Calculated properties

[r2SCAN meta-GGA] LaPd3Sn2 in C2/m: ω_p = 2.80 eV, root-mean-square Fermi velocity = 3.69 ×10⁵ m/s, product of resistivity and mean free path = 25.2 ×10⁻¹⁶ Ω m², smallest intraband plasma frequency = 2.40 eV, Drude plasma energy (maximum over directions) = 3.26 eV, best-axis ρλ = 19.3 ×10⁻¹⁶ Ω m²
[r2SCAN with HSE06 band edges] Cu2CdGeSe2S2 in Fmm2, substitutional Sb impurity at the Ge site: zero-phonon line energy E_ZPL for capture of a hole by the defect with charge 0 = 0.82 eV, E_rel (h⁺ capture at q = 0) = 0.23 eV, average phonon energy ⟨ħω⟩ for hole trapping at a defect of charge 0 = 25 meV, lower bound on the electron–phonon coupling strength (Huang–Rhys S) for hole capture at defect charge 0 = 9.3, classical activation barrier to radiationless hole capture at a centre of charge 0 = 0.38 eV, E_em (radiative h⁺ capture, initial charge 0) = 0.59 eV
[DFT (PBEsol)] BeCd2O3 in Imm2: crystallographic density D_x = 6.341 g/cm3, avg. NN distance r_NN = 1.835 Å, length of lattice vector a = 3.127 Å, lattice parameter b = 9.843 Å, unit-cell parameter c = 4.796 Å, ⟨d⟩ from the Cd site to its 4 NNs = 2.185 Å
[r2SCAN meta-GGA] Sc2CSb in P63/mmc: real dielectric function ε_1(633 nm) = 2.5, ε″(633 nm) = 13
[r2SCAN meta-GGA] BaMgAu4Ga2 in R-3m: spectral extent of optical hyperbolicity = 0.00 eV, average imaginary part of the interband relative permittivity (800–2500 nm) = 38
[r2SCAN meta-GGA] triuranium octoxide (U3O8) in Cmmm, +2.25% biaxial strain parallel to (010), zero out-of-plane strain: total magnetic moment per atom = 0.18 Bohr magnetons per atom
[r2SCAN+rVV10] C18H16CdN14O2 in P-1: formation enthalpy = -0.04 eV per atom
[a learned potential] amorphous Si70Y25Sr5 oxide: dens. = 3.103 g/cm3, atomic number density ρ_0 = 69.934 atoms/nm³, coordination number averaged over all cations = 4.739
[r2SCAN+rVV10] Cs2TlCeSe4 in P2/m: volume = 33.5 Å³ per atom
[optB88-vdW] fcc palladium, (111) slab, 8.9-Å-thick slab: density of states within about 0.2 eV of the Fermi energy = 2.515 states/eV per atom
[r2SCAN with HSE06's shift] amorphous Sn42Zn40Ga18 oxide (remark: a learned potential made the glass): refractive index n at λ = 633 nm = 2.040
[r2SCAN meta-GGA] Zr2Co2Zn in Immm: formation enthalpy = -0.27 eV per atom
[r2SCAN meta-GGA] Sr2GaGe in P21/m: bulk resistivity times mean free path along the axis where the product is largest = 108 ×10⁻¹⁶ Ω m²
[r2SCAN meta-GGA] K3IrF8 in I4/mmm: m_n* parallel to the (001) plane = 19 m_0, electron effective mass along the c axis = 44 m_0
[HSE06 hybrid DFT] Li3Ce3InS8 in R-3m: theoretical smallest direct gap = 1.26 eV
[PBEsol+DMFT] AuVS2 in R-3m, under 15 GPa pressure: maximum PM-phase persistent d-shell moment = 0.241 Bohr magnetons, largest instantaneous d-shell magnetic moment = 1.825 Bohr magnetons, quasiparticle mass renormalisation = 1.258
[DFT (PBEsol)] KBaAs in F-43m: electron effective mass = 0.23 m_0
[r2SCAN + SOC] Mn3Ni in Fm-3m: orbital magnetic moment of nickel with spins along the a axis = 0.045 Bohr magnetons
[PBEsol+DMFT] NbAl2 in P6/mmm: maximum PM-phase persistent d-shell moment = 0.167 Bohr magnetons, largest instantaneous d-shell magnetic moment = 1.767 Bohr magnetons, quasiparticle mass renormalisation = 1.132
[r2SCAN+rVV10] CuInZrTe3 in Cmcm: theoretical band gap = 0.00 eV
[r2SCAN with HSE06 band edges] Cu2ZnSnSeS3 in P1, F on Se's site, in the growth that favours it most (remark: further charges may be stable): E_form (E_F at midgap) = 1.20 eV
[r2SCAN shifted to the HSE06 gap] LiSiBO4 in I-4: long-wavelength index of refraction = 1.59, high-frequency relative permittivity = 2.53, n at 589 nm = 1.60, zero-frequency electronic birefringence Δn(0) = 0.002, birefringence at 589 nm = 0.002, Abbe number V_d = 96
[PBEsol+DMFT at 600 K, paramagnetic] ZnCoFe4O8 in F-43m, double counting: following, kelvin: 600: DMFT gap in the paramagnetic phase = 4.3 eV, largest persistent on-site moment along one axis in the paramagnetic DMFT solution = 4.74 Bohr magnetons, largest instantaneous local magnetic moment along one axis from DMFT = 4.76 Bohr magnetons; vs experiment: ZnCoFe4O8 (alloy, Fd-3m): band gap 1.31 eV (diffuse reflectance)
[r2SCAN+D3(BJ)] AsSeCl in C2/m: minimum optical phonon frequency ω_min at the Γ point (imaginary modes negative) = 51.51 1/cm